## AgCd₂InSe₄ (I4̄2m), Sr-on-Ag substitution
r²SCAN+rVV10 with HSE06 band edges results
transition level above valence band (+1/0): 1.18 eV
transition level below conduction band (+1/0): 0.01 eV

## Hf₂ON₂ (R3̄m)
DFT-HSE06 results
computed least direct gap: 3.45 eV
density: 9.03 g/cm³
energy above competing phases: 160 meV/atom

## Sc₂CH₂ (P3̄m1)
DFT-r2SCAN results
reflectance (450 nm): 32 %
reflectance (550 nm): 43 %
reflectance (633 nm): 35 %
reflectance (650 nm): 35 %

## FeNbO4 (C2/m)
DFT-HSE06 results
computed band gap: 3.7 eV
observed: FeNbO4 (phase not stated): optical gap 2.05 eV (indirect, photoelectrolysis quantum efficiency)

## Co₂FeSi (Fm3̄m)
WC results
mean Fermi velocity: 2.117 10⁵ m/s
spin polarisation near the Fermi level: -69.77 %
largest spin moment on one atom: 2.641 μB
observed: ordered moment 2.6 μB (L2_1 full Heusler, for Fe, 300 K, XMCD at L2)

## LaSnSe (P4/nmm), (100) face, 4.2 Å film
DFT-HSE06 results
remark: doubtful: it includes the strain energy of another functional's geometry
surface energy: 0.5 J/m2

## VMnIrNi (Pmmm), +1% uniaxial strain along [100]
MACE-MPA-0 (machine-learned potential) results
lowest optical phonon at the zone centre (negative if imaginary): 145.5 cm⁻¹

## a-(SiO₂)₀.₇₀₅(CaO)₀.₁₀₄(Na₂O)₀.₁₃₂(MgO)₀.₀₅₉
r²SCAN+rVV10 results
remark: a learned potential made the glass
harmonic heat capacity (500 K): 0.986 J/(g K)
harmonic heat capacity (600 K): 1.04 J/(g K)

## CsIn₂TiBr₆ (Cm)
DFT-HSE06 results
computed band gap: 1.1 eV

## UIBr₆ (C2/m)
r²SCAN+rVV10 results
band centre from the valence band top (filled shells, Br 4p): -1.81 eV

## K3Al2As3 (P21/m), Si on Al's site
DD-RSH-CAM results
transition level above valence band (+1/0): 1.84 eV
transition level below conduction band (+1/0): 0.64 eV
transition level above valence band (0/-1): 1.97 eV
transition level below conduction band (0/-1): 0.51 eV

## LaPt₄Hg (Cmmm)
DFT-r2SCAN results
net magnetic moment: 0.0 μB/atom

## Tl₂Rh₂NpS₆ (C2/m)
DFT-HSE06 results
computed band gap: 1.4 eV

## Pd₃Pb₂Se₂ (R3̄m)
DFT-r2SCAN results
states at the Fermi level: 0.38 per eV per atom

## W₂Rh₃Ir₃ (Amm2)
DFT-r2SCAN results
reflectance (450 nm): 63 %
reflectance (550 nm): 62 %
reflectance (633 nm): 59 %
reflectance (650 nm): 59 %

## TaNbAsP (Imm2)
DFT-PBEsol results
remark: doubtful
Drude plasma energy (mean over directions): 1.550 eV

## Cd₃AsI₂Br (Pm)
r²SCAN+rVV10 results
electron density of states mass: 0.18 m_e
effective density of conduction states at 300 K: 1.9e+18 per cm³
distance to the next conduction band: 1.01 eV
hole mass: 0.44 m_e
hole density of states mass: 0.89 m_e
effective density of valence states at 300 K: 2.1e+19 per cm³

## scheelite-type NaReO₄, electrons
r²SCAN + spin-orbit coupling results
Seebeck coefficient at 300 K (doping 1e+18 per cm³): -648 μV/K
Seebeck coefficient at 300 K (doping 1e+19 per cm³): -450 μV/K
Seebeck coefficient at 300 K (doping 1e+20 per cm³): -255 μV/K
Seebeck coefficient at 300 K (doping 1e+21 per cm³): -86 μV/K

## Zr2MnRh, (110) film, about 11 Å thick, with Ni for the outermost Mn
HSE12 results
computed band gap: 0.0 eV

## Sc2S3 (Pnma)
DFT-r2SCAN results
distance to the next valence band: 0.04 eV

## HfPd4Al3 (R-3m), -3% biaxial strain in the (0001) plane
MS-B86bl results
density of states within about 0.2 eV of the Fermi level: 0.523 states/eV per atom

## monoclinic ZrO₂, Ga-on-Zr substitution next to interstitial F
DFT-HSE06 results
remark: the host may rearrange around F_i(0); F_i can rearrange into a lower defect
binding energy (positive if they attract) (Ga_Zr(0) + F_i(0) → Ga_Zr–F_i(0)): 2.23 eV

## C₁₉H₁₅BrO₃ (P1̄)
DFT-HSE06 results
computed least direct gap: 3.06 eV
computed band gap with spin-orbit coupling: 3.02 eV

## Mg2ZnGa2 (Amm2)
DFT-r2SCAN results
bulk modulus: 59 GPa

## Y₃Mg₃RhAl₂ (P6̄2m)
DFT-r2SCAN results
interband ε2 (0.5 eV): 60
interband ε2 (0.75 eV): 37
interband ε2 (1 eV): 35
interband ε2 (1.25 eV): 26
interband ε2 (1.5 eV): 20
interband ε2 (2 eV): 21

## B₆P (0001)/cubic HfO₂ (111) stack
r²SCAN+rVV10 results
work of separation: 1.97 J/m²
shortest distance across: 1.39 Å
interface dipole: 1.30 eV

## Ir2CoNi (C2/m), +0.75% uniaxial strain along [100]
DFT-PBEsol results
net magnetic moment: 0.6 μB/atom

## Mg5Se4S (Immm)
DFT-r2SCAN results
energy above hull: 17 meV/atom
cohesive energy: 3.66 eV/atom
density: 3.92 g/cm³

## BaNi₄O₈ (R3̄m)
PBEsol+SOC results
net magnetic moment: 0.2 μB/atom

## Y₂₀InSi₁₁ (Amm2), dilute In solute
DFT-r2SCAN results
heat of solution of the dopant: -1.20 eV
heat of solution of the dopant at saturation: 0.32 eV
change of volume by one atom of the dopant: 11.9 Å³
binding energy of the dopant with a vacancy: 0.04 eV

## Cd₆SeS₃Te₂ (C2), +2.4% shear strain between [100] and [010]
Stillinger-Weber (force field) results
lowest optical phonon at the zone centre (negative if imaginary): 76.54 cm⁻¹

## InBN₂ (P4̄m2), +0.75% biaxial strain in the (110) plane
DFT-r2SCAN results
lowest optical phonon at the zone centre (negative if imaginary): 245.6 cm⁻¹
mean lattice thermal conductivity at 300 K: 23.98 W/(m K)
lattice thermal conductivity across the c axis at 300 K: 25.86 W/(m K)
lattice thermal conductivity along the c axis at 300 K: 20.22 W/(m K)
mean lattice thermal conductivity at 300 K with a single isotope of each element: 24.11 W/(m K)